Simulation summary

PET-OMAD-S (machine-learned potential) gives CsCl-type BePd a GH of 66.62 GPa, an E_VRH of 177.3 GPa, an elastic constant C11 of 238.9 GPa, an elastic constant C12 of 142.2 GPa, an elastic constant C44 of 82.56 GPa and a Poisson's ratio (Hill) of 0.331.
PBE gives the point defect Si_Sb in Ga2PSb (space group No. 156) (1 in 9) a D(E) averaged from about 0.4 eV below to about 0.4 eV above EF of 0.097 states/eV per atom.
r2SCAN+rVV10 gives LiCaSb (space group Pnma) a theoretical density of 3.85 g/cm3, a formation energy ΔEcp relative to the most competing phases of -99 meV atom⁻¹ and a cohesive energy of 3.32 eV per atom.
PBEsol predicts that ZrWTi2C4 (space group No. 119) has a calculated energy gap of 0.00 eV.
r2SCAN+rVV10 predicts that Pb(OH)2 (space group No. 4) has a theoretical density of 6.78 g/cm3 and a cohesive energy of 3.81 eV per atom. Experiment gives Pb(OH)2 (phase not stated) a density of 5.69 g/cm³.
r²SCAN gives cubic perovskite SrWO3 a net spin moment of 0.00 μB per atom.
PBE gives Lu3BiN (space group No. 221) a mean atomic volume of 21.1 Å³ per atom.
r2SCAN+U predicts that KZnCrF6 (space group No. 166) has a ΔEf of -2.91 eV per atom.
r²SCAN gives the (010) surface of Sc4AlN5 (space group Immm) (8.9 Å film) a calculated smallest direct gap of 0.764 eV.
r2SCAN+rVV10 gives SrMg5Sb2As2 (space group No. 164) a calculated energy gap of 1.20 eV.
r2SCAN+U gives FeSnF4 (space group No. 79) a mean atomic volume of 20.8 Å³ per atom.
r²SCAN predicts that ZrNbGa (space group No. 194) has a theoretical density of 7.67 g/cm3, a cohesive energy of 5.44 eV per atom and a density of states at the Fermi level of 0.421 per eV per atom.
PBE predicts that Pt2CuAl (space group No. 47) (under +1% of biaxial strain in the (100) plane ({110} on the underlying tetragonal axes)) has a lattice constant a of 3.567 Å, a b-axis length of 3.949 Å and a lattice constant c of 4.038 Å.
PBEsol gives Na2HgO2 (space group I4/mmm) (remark: doubtful) an electron effective mass m* of 0.67 m_0.
r2SCAN+U gives LiNiCoF5 (space group No. 15) a maximum altermagnetic splitting ΔE_max of 0.16 eV, a mean altermagnetic band splitting of 0.030 eV and an E(lowest non-altermagnetic order) − E(lowest altermagnetic order) of 2.1 meV per magnetic atom.
PBEsol+D3(BJ) gives BeCdSSe (space group P3m1) a ΔEf of -0.60 eV per atom.
r²SCAN gives CmAu (space group No. 62) a theoretical density of 14.69 g/cm3, a formation energy ΔEcp relative to the most competing phases of 14 meV atom⁻¹, a cohesive energy of 4.41 eV per atom and a density of states at the Fermi level of 0.67 per eV per atom.
PBEsol predicts that hexagonal diamond Si (space group P63/mmc) (+0.75% shear strain between [1-100] and [11-20]) has an energy relative to the unstrained structure of 0.229 meV atom⁻¹ and a τ_shear of 0.494 GPa.
PBEsol gives GaAl4P4As (space group R3m) (at 4 GPa) a frequency of the lowest Γ-point optical mode (negative values denote imaginary frequencies) of 53.52 cm⁻¹, a mean high-frequency relative permittivity of 8.881, a directionally averaged long-wavelength refractive index of 2.980 and a birefringence (ne − no) of -0.006.
r²SCAN predicts that CoO(OH) (space group No. 31) has a theoretical density of 5.60 g/cm3, a formation energy ΔEcp relative to the most competing phases of 10 meV atom⁻¹ and a cohesive energy of 4.42 eV per atom. As measured, CoO(OH) (R-3m) has a density of 4.72 g/cm³.
PBE gives MnFe3 (space group No. 194) a highest magnetic moment on any atom of 2.04 μB, a magnetization of 0.16 T and an abs(P(EF)) of 34 %.
VASP (PBEsol) gives CuInSe2 with 30% CuGaSe2, doped with 10^17 cm⁻³ Zn, grown at 350 °C with anion share 1 and copper share 1 an acceptor energy level of 0.0393 eV and a dopant supersaturation of -0.511 eV.
r2SCAN+rVV10 predicts that NaLi3TiO4 (space group I4/m) has a theoretical density of 2.66 g/cm3, a formation energy ΔEcp relative to the most competing phases of 6 meV atom⁻¹ and a cohesive energy of 5.02 eV per atom.
r²SCAN predicts that Nb2Mn3Fe (space group No. 40) has a ΔEf of -0.02 eV per atom.
r²SCAN gives Zr2Sn (space group No. 194) a net spin moment of 0.00 μB per atom.
r²SCAN gives Hf2ZrPd (space group No. 123) a ΔEf of -0.34 eV per atom.
r²SCAN predicts that TlInS2 (space group R-3m) has a ΔEf of -0.70 eV per atom.
revPBE predicts that BaCo2AsPO8 (space group No. 146) has a ΔEf of -1.63 eV per atom.
r²SCAN gives Ba5Cu42P10 (space group No. 123) a width of the hyperbolic energy window of 0.00 eV, a chroma C* of 7, a lightness in CIE L*a*b* colour space of 75, a CIE a* of 0.00, a CIE 1976 colour parameter b* of 7 and a lowest of the three principal plasma energies of 2.56 eV.
r²SCAN predicts that rock-salt NaCl (space group Fm-3m) has a calculated smallest direct gap of 6.026 eV. Measurements on it find an optical gap of 7.9 eV (lowest absorption peak).
PBE predicts that Ga2Zr3N4 (space group No. 166) has a theoretical density of 6.09 g/cm3, a cohesive energy of 6.13 eV per atom and a density of states at the Fermi level of 0.31 per eV per atom.
LDA gives heazlewoodite (Ni3S2) a D(E) averaged from about 0.2 eV below to about 0.2 eV above EF of 0.363 states/eV per atom.